{"formula": "Li₃AuS₂", "sg": "#72", "xc": "HSE06+D3", "computed E_gap [eV]": 2.47}
{"formula": "TlSmS₂", "sg": "#166", "xc": "DFT-HSE06", "remark": "4f levels left out", "computed E_gap [eV]": 2.15}
{"formula": "CsBa₂Br₄Cl", "sg": "#140", "xc": "DFT-HSE06", "computed E_gap [eV]": 5.45}
{"formula": "half-Heusler LiCdP", "sg": "F-43m", "xc": "DFT-PBEsol", "volume [A^3/atom]": 18.3}
{"formula": "CuZn₂GaS₄", "sg": "#121", "xc": "DFT-r2SCAN", "modulus of volume elasticity [GPa]": 82, "shear modulus [GPa]": 37, "tensile modulus [GPa]": 97}
{"formula": "Y₃Au₃Bi₂Sb₂", "sg": "#199", "xc": "DFT-r2SCAN", "E_f [eV per atom]": -0.84}
{"formula": "(Na, Pb)-codoped SnSe (10^18.5 and 10^19.4 cm⁻³, respectively) grown at 300 °C and an anion share of 1", "xc": "VASP (PBEsol with hybrid band edges)", "remark": "an upper limit", "log10 of the compensating charge density in e/cm³": 12}
{"formula": "NaO₂H", "sg": "#8", "xc": "DFT-HSE06", "E_f [eV per atom]": -0.84}
{"formula": "Ga₃O₃(AsO₄)", "sg": "#160", "xc": "DFT-HSE06", "computed E_gap [eV]": 4.65}
{"formula": "B3PAsSb", "sg": "Imm2", "xc": "TPSS", "remark": "doubtful: it includes the strain energy of another functional's geometry", "E_f [eV per atom]": 0.09}
{"formula": "Sr₃Al₄Ge₄", "sg": "#71", "xc": "r2SCAN, for the best-conducting or the mean polarisation", "lowest plasmon excitation energy (polarization-averaged or polarized along the best-conducting direction) [eV]": 13.28}
{"formula": "cesium magnesium bromide", "sg": "#194", "xc": "HSEsol", "volume [A^3/atom]": 32.3}
{"formula": "Y(CO3)F", "sg": "P-62c", "xc": "PBE0", "volume [A^3/atom]": 10.5}
{"formula": "Sb₂SeTe₂", "sg": "#160", "case": "ultrathin sheet, layer count 2", "xc": "PET-OMAD-S+D3(BJ) (machine-learned potential)", "cleavage energy E_cl [J m⁻²]": 0.83}
{"formula": "cubic gallium arsenide", "case": "at a pressure of 2 GPa", "xc": "PET-OMAD-S (machine-learned potential)", "arithmetic mean of the Voigt and Reuss shear moduli [GPa]": 38.10, "Hill Young's modulus E_H [GPa]": 97.41, "stiffness matrix element C11 [GPa]": 106.3, "stiffness matrix element C12 [GPa]": 56.73, "stiffness matrix element C44 [GPa]": 50.82, "Poisson's ratio from the Hill-averaged bulk and shear moduli": 0.278, "experiment": "GaAs (F-43m) at ambient pressure: shear modulus = 47 GPa (polycrystal, 298 K), Young's modulus = 117 GPa, Poisson's ratio = 0.24; GaAs (cubic, F-43m) at ambient pressure: C12 = 53.8 GPa (single crystal); GaAs (zincblende, F-43m) at ambient pressure: C11 = 118.77 GPa (single crystal, 298 K, adiabatic), C44 = 59.52 GPa (single crystal, 298 K, adiabatic)"}
{"formula": "Ge2ICl3", "sg": "Cm", "case": "gap: HSE06, wavelength: 589, thickness: 500", "xc": "r2SCAN with independent particles and HSE06's gap, at long wavelengths", "independent-particle refractive index in the long-wavelength limit": 2.08, "independent-particle birefringence Δn in the long-wavelength limit": 0.559}
{"formula": "Ba₄Hf₃PoO₁₂", "sg": "#87", "xc": "r2SCAN, averaged at 300 K", "⟨m_h*⟩ [m₀]": 0.68}
{"formula": "Sc2PC2", "sg": "I4/mmm", "xc": "DFT-PBEsol", "in-plane ρλ product [10⁻¹⁶ Ω m²]": 17.68, "c-axis resistivity scaling figure of merit (ρ_0λ) [10⁻¹⁶ Ω m²]": 11.59, "Poisson's ratio from the Hill-averaged bulk and shear moduli": 0.208, "polycrystalline longitudinal elastic wave velocity v_l [km/s]": 8.841, "transverse sound velocity v_t of the polycrystalline aggregate [km/s]": 5.367, "Debye temperature derived from elastic moduli [K]": 762.7}
{"formula": "TaCo2Ir", "sg": "I4/mmm", "xc": "DFT-r2SCAN", "E_f [eV per atom]": -0.23}
{"formula": "NaLi₂AlH₆", "sg": "#146", "xc": "DFT-r2SCAN", "density [g/cm^3]": 1.25, "formation energy with respect to competing phases [meV/atom]": 14, "cohesive energy [eV per atom]": 2.49}
{"formula": "BaTi3S6", "sg": "P-31m", "case": "(10-11) surface", "xc": "DFT-PBE", "γ_surf [J m⁻²]": 0.51}
{"formula": "Li₃GaP₂", "sg": "#122", "case": "ISPIN = 1", "xc": "DFT-PBE", "density [g/cm^3]": 2.57, "cohesive energy [eV per atom]": 3.06, "experiment": "Li3GaP2 (fluorite type): density = 2.48 g/cm³"}
{"formula": "In₃AlSb₃As", "sg": "#6", "xc": "revPBE", "computed E_gap [eV]": 0.00}
{"formula": "CaSc₂GaC", "sg": "#123", "xc": "DFT-r2SCAN", "magnetization M [μB per atom]": 0.00}
{"formula": "Ni₃GaTe₂", "sg": "#194", "xc": "DFT (LDA)", "E_f [eV per atom]": -0.34}
{"formula": "KMnP", "sg": "P4/nmm", "xc": "r2SCAN+rVV10", "density [g/cm^3]": 3.11, "formation energy with respect to competing phases [meV/atom]": -182, "cohesive energy [eV per atom]": 3.34}
{"formula": "brannerite-type magnesium metavanadate", "xc": "DFT-r2SCAN", "volume [A^3/atom]": 11.2, "experiment": "volume = 11.28 Å³/atom (diffraction)"}
{"formula": "sulvanite-type copper tantalum selenide", "case": "uniaxially strained by +0.8% along [111]", "xc": "DFT-r2SCAN", "static dielectric constant": 6.8}
{"formula": "xenotime YPO4", "sg": "I41/amd", "xc": "PET-OMAD-S (machine-learned potential)", "stiffness matrix element C44 [GPa]": 72.07, "Poisson's ratio from the Hill-averaged bulk and shear moduli": 0.301, "polycrystalline longitudinal elastic wave velocity v_l [km/s]": 7.327, "transverse sound velocity v_t of the polycrystalline aggregate [km/s]": 3.906, "Debye temperature derived from elastic moduli [K]": 569.3}
{"formula": "Fe₇Co", "sg": "#187", "xc": "MACE-MPA-0 (machine-learned potential)", "softest optical mode frequency at q = 0 (negative if unstable) [cm^-1]": 34.67}
{"formula": "beryllium oxide", "sg": "#136", "xc": "r2SCAN, at 300 K with vibrations", "mean atomic volume at T = 300 K (r²SCAN, lattice vibrations included) [A^3/atom]": 7.22, "experiment": "volume = 6.97 Å³/atom (diffraction)"}
{"formula": "BaMg₂Sb₂", "sg": "#164", "xc": "rev-vdW-DF2", "harmonic mean of the directional hole effective masses [m₀]": 0.186}